First-principles data

monoclinic GaAlB2N4 in Cm, No. 8 was studied in r2SCAN meta-GGA, where its lowest optical phonon frequency at Γ (imaginary shown as negative) equals 207.0 cm-1.
Within DFT (PBEsol), trigonal CdHgSSe in P3m1, No. 156 is found to have a lowest optical phonon frequency at Γ (imaginary shown as negative) of 18.02 cm-1.
Within PET-OMat-S (machine-learned potential), tetragonal MnFe2Al3 in P4/mmm, No. 123 (at p = 8 GPa) is found to have a lowest optical phonon frequency at Γ (imaginary shown as negative) of 178.2 cm-1.
Hf2N in P-3m1 was studied in HSEsol, where its lowest optical phonon frequency at Γ (imaginary shown as negative) equals 121.0 cm-1.
tetragonal ScTi3Ag4 in I4mm, No. 107 was studied in r2SCAN meta-GGA, where its lowest optical phonon frequency at Γ (imaginary shown as negative) equals 71.26 cm-1.
Within CHGNet 0.3.0 (machine-learned potential), cubic Ru2Si in Fm-3m, No. 225 (at p = 12 GPa) is found to have a lowest optical phonon frequency at Γ (imaginary shown as negative) of 173.2 cm-1.
triclinic In2AlGaB2N6 in P1, No. 1 was studied in DFT (PBEsol), where its lowest optical phonon frequency at Γ (imaginary shown as negative) equals 116.9 cm-1, its mean clamped-ion dielectric constant equals 5.927 and its directionally averaged long-wavelength refractive index equals 2.435.
Within GFN1-xTB (tight binding), PbGe8Si3 in P3m1 (at 2 GPa) is found to have a lowest optical phonon frequency at Γ (imaginary shown as negative) of 13.17 cm-1.
tetragonal Ga4GeSb2Te in I-42m, No. 121 was studied in PET-MAD-S 1.6 (machine-learned potential), where its lowest optical phonon frequency at Γ (imaginary shown as negative) equals 62.05 cm-1, its direction-averaged lattice contribution to the thermal conductivity at 300 K equals 13.06 W/mK, its basal-plane (⊥ c) lattice thermal conductivity at T = 300 K equals 13.40 W/mK, its c-axis lattice thermal conductivity at 300 K equals 12.38 W/mK and its orientation-averaged phonon thermal conductivity at 300 K for isotopically pure material equals 13.32 W/mK.
Within HSE12s, hexagonal MoN in P63/mmc, No. 194 (uniaxial ε_[0001] = +1%, ε_⊥ = 0) is found to have a lowest optical phonon frequency at Γ (imaginary shown as negative) of 123.6 cm-1.
In the lab, ScMgAlO4 (R-3m) shows a thermal conductivity of 4.2 W/(m K) (295 K, laser flash). ScMgAlO4 in R3m was studied in DFT (PBEsol), where its lowest optical phonon frequency at Γ (imaginary shown as negative) equals 140.2 cm-1 and its basal-plane (⊥ c) lattice thermal conductivity at T = 300 K equals 22.09 W/mK.
ReVS3Te in P3m1 was studied in r2SCAN+D3(BJ), where its lowest optical phonon frequency at Γ (imaginary shown as negative) equals 24.90 cm-1.
NbPd in Pmma was studied in r2SCAN meta-GGA, where its lowest optical phonon frequency at Γ (imaginary shown as negative) equals 57.84 cm-1.
Within DFT (PBEsol), cubic W3Hg in Pm-3n, No. 223 (lattice parameters set to Ta3Hg values) is found to have a lowest optical phonon frequency at Γ (imaginary shown as negative) of 32.17 cm-1.
Within DFT (PBEsol), tetragonal LaTaO4 in I41/a, No. 88 (+3.6% biaxial strain in (001), no Poisson relaxation) is found to have a lowest optical phonon frequency at Γ (imaginary shown as negative) of 77.71 cm-1.
orthorhombic Sc2Co2MnRuGe4 in C222, No. 21 was studied in DFT (PBEsol) (remark: not the ground state), where its lowest optical phonon frequency at Γ (imaginary shown as negative) equals 54.89 cm-1.
Within r2SCAN meta-GGA, cubic CrMn2Ni in Fm-3m, No. 225 ((001) in-plane biaxial strain of +3.6%) is found to have a lowest optical phonon frequency at Γ (imaginary shown as negative) of 143.6 cm-1.
tetragonal Ta2NbVN4 in P4mm, No. 99 was studied in DFT (PBEsol) (remark: not the ground state; doubtful), where its lowest optical phonon frequency at Γ (imaginary shown as negative) equals 59.51 cm-1.
monoclinic Ag3PdNi in P2/m, No. 10 (at p = 8 GPa) was studied in r2SCAN meta-GGA (remark: doubtful), where its lowest optical phonon frequency at Γ (imaginary shown as negative) equals 25.33 cm-1.
Within PET-OMat-S (machine-learned potential), tetragonal FeSi2 in P4/mmm, No. 123 (+2% [001] uniaxial strain) is found to have a lowest optical phonon frequency at Γ (imaginary shown as negative) of 209.0 cm-1.
monoclinic Sn5SSe4 in C2/m, No. 12 was studied in PET-MAD-S 1.6 (machine-learned potential), where its lowest optical phonon frequency at Γ (imaginary shown as negative) equals -45.12 cm-1.
Within HSE06 hybrid DFT, rhombohedral ZrRuSi2 in R-3m, No. 166 (lattice parameters set to ZrCoSi2 values) is found to have a lowest optical phonon frequency at Γ (imaginary shown as negative) of 190.6 cm-1.
Within DFT-LDA, cubic MnCo2Sn in Fm-3m, No. 225 is found to have a lowest optical phonon frequency at Γ (imaginary shown as negative) of 214.6 cm-1.
orthorhombic MnCo in Pmma, No. 51 (at p = 4 GPa) was studied in r2SCAN meta-GGA, where its lowest optical phonon frequency at Γ (imaginary shown as negative) equals 160.3 cm-1.